| Compound | Symmetry | System | experiment | Functional | Remark | Result |
|---|---|---|---|---|---|---|
| CdInSbSe | R3m | - | - | HSE06 | - | mean atomic volume 32.2 Å³/atom |
| Li3PdNp2S6 | C2/m | - | - | r²SCAN | - | density of states effective mass for electrons 11 m_0; N_c at 300 K 9e+20 per cm³; energy difference from the first conduction band to the next with the same spin 0.03 eV; effective mass of holes 6.4 m_0; valence-band density-of-states effective mass 6.8 m_0; valence band effective density of states N_v at 300 K 4.5e+20 per cm³ |
| monoclinic hafnia | - | carbon on the oxygen site adjacent to titanium on the hafnium site | - | HSE06 | - | metastable charge-state transition level (+2/+1) referenced to the VBM 3.29 eV; metastable charge-state transition level (+2/+1) under the CBM 2.39 eV; metastable charge-state transition level (+1/0) referenced to the VBM 3.23 eV; metastable charge-state transition level (+1/0) under the CBM 2.46 eV; metastable charge-state transition level (0/-1) referenced to the VBM 3.24 eV; metastable charge-state transition level (0/-1) under the CBM 2.44 eV |
| tetragonal barium tungstate | - | neutral native oxygen interstitial, 24 atoms/cell | - | HSE06 | - | calculated largest energy gap near the Fermi level 5.656 eV; calculated ε(lowest unoccupied) − ε(highest occupied) 5.656 eV |
| Al₂TaNbO₈ | Cm | nitrogen on the oxygen site (site 8 of 8), 6.25% N doping | - | HSE06 | - | calculated largest energy gap near the Fermi level 2.563 eV; calculated ε(lowest unoccupied) − ε(highest occupied) 2.563 eV; M_tot per cell 1 μB; largest atomic spin magnetic moment 0.595 μB |
| VCo₃ | P6₃/mmc | biaxial ε_∥ = +3%, (0001) plane | unstrained VCo3 (P6/mmm): volume = 11.21 Å³/atom (diffraction) | PET-OMat-S (machine-learned potential) | - | mean atomic volume 11.4 Å³/atom |
| C₃₄H₄₄ | P-1 | - | - | r²SCAN+rVV10 | - | heat of formation -0.10 eV atom⁻¹ |
| PbAs₂O₆ | P-31m | molybdenum on the arsenic site, in the growth environment that most promotes this defect | - | r²SCAN with HSE06 band edges | - | formation energy in the +1 charge state with the Fermi level at the valence band maximum -0.48 eV; formation energy in the 0 charge state with the Fermi level at the valence band maximum 1.18 eV; formation energy in the -1 charge state with the Fermi level at the valence band maximum 4.49 eV |
| RbLiMgSe₂ | I-4m2 | - | - | PBEsol | - | Θ_D (elastic) 221.8 K |
| GaAs(110) [F-43m]/MgSiAs₂(110) [I-42d], fit 2 | - | - | - | HSE06 | this method missed its lab check | E_v(GaAs) - E_v(MgSiAs₂) 0.51 eV; E_c(GaAs) - E_c(MgSiAs₂) 0.09 eV |
| Sc₂ZnGeO₆ | R-3 | - | - | HSE06 | - | electron effective mass m* 0.53 m_0 |
| KAmSiS₄ | P2₁ | - | - | r²SCAN+rVV10 | - | energy above hull (E_hull) 0.0 meV/atom; E_coh 4.45 eV atom⁻¹; mass per unit volume 4.18 g cm⁻³; formation enthalpy with spin-orbit coupling -1.513 eV atom⁻¹ |
| Sc3Ni8Cu | R3m | - | - | r²SCAN | - | CIELAB lightness L* 82; CIE a* 2; CIE b* 5; chroma C* 6 |
| Cu₂As₂Se₅ | C2/m | - | - | r²SCAN+rVV10 | - | averaged Cu self-IFC 84 N/m; averaged As self-IFC 142 N/m; averaged Se self-IFC 104 N/m |
| Sc₆Ni₁₆Al₇ | Fm-3m | - | - | r²SCAN | - | mean atomic volume 13.6 Å³/atom |
| Zr4AuSnC2 | P-6m2 | - | - | r²SCAN | - | modulus of rigidity (G) 59.1 GPa; elastic modulus 156 GPa; Poisson's ratio 0.32; mass per unit volume 8.33 g cm⁻³; bulk modulus −V(∂P/∂V) 145 GPa; universal elastic anisotropy index 0.39 |